First-principles data

Within HSE06+SOC, Hg0.375Zn0.625S/Zn0.125Mg0.875S on GaAs(001) is found to have a conduction band discontinuity ΔE_c (positive if higher in Zn₀.₁₂₅Mg₀.₈₇₅S) of 1.312 eV, a valence band discontinuity ΔE_v (positive if higher in Hg₀.₃₇₅Zn₀.₆₂₅S) of 1.108 eV, a calculated E_g(Hg₀.₃₇₅Zn₀.₆₂₅S) of 1.832 eV and a calculated E_g(Zn₀.₁₂₅Mg₀.₈₇₅S) of 4.251 eV.
KTaSiO₅ (C2/c, no. 15) was studied in DFT-r2SCAN, where its calculated energy gap equals 4.03 eV.
Within DFT-r2SCAN, Heusler Ru₂CrGe is found to have a 1D u_rms(Ru) at 0 K of 0.031 Å, a 1D u_rms(Cr) at 0 K of 0.037 Å and a 1D u_rms(Ge) at 0 K of 0.036 Å.
CaCrAs₂ (R3̄m, no. 166) was studied in DFT-r2SCAN, where its E_form equals -0.77 eV atom⁻¹.
Within DFT-HSE06, Rb₂CaCuF₆ (P4/mmm, no. 123) is found to have a maximum absolute site-projected moment within Cu spheres of 0.85 Bohr magnetons.
V_Ca in CaCuSb (P6₃/mmc, no. 194) (in the growth that favours it most) was studied in r²SCAN with HSE06 band edges, where its formation energy (E_F = E_g/2) equals 0.02 eV.
Within HSE06+SOC, free holes in MgZnTeSe (R3m, no. 160) is found to have a Seebeck coefficient at 900 K and a carrier concentration of 1e+18 cm⁻³ of 575 uV/K, a Seebeck coefficient at 900 K and a carrier concentration of 1e+19 cm⁻³ of 378 uV/K, a Seebeck coefficient at 900 K and a carrier concentration of 1e+20 cm⁻³ of 190 uV/K and a Seebeck coefficient at 900 K and a carrier concentration of 1e+21 cm⁻³ of 70 uV/K.
LiFeMoO₄Cl (P2₁/m, no. 11) was studied in r²SCAN+U, where its volume per atom equals 15.4 Å^3/atom. Experimentally, it has a volume of 15.05 Å³/atom (diffraction).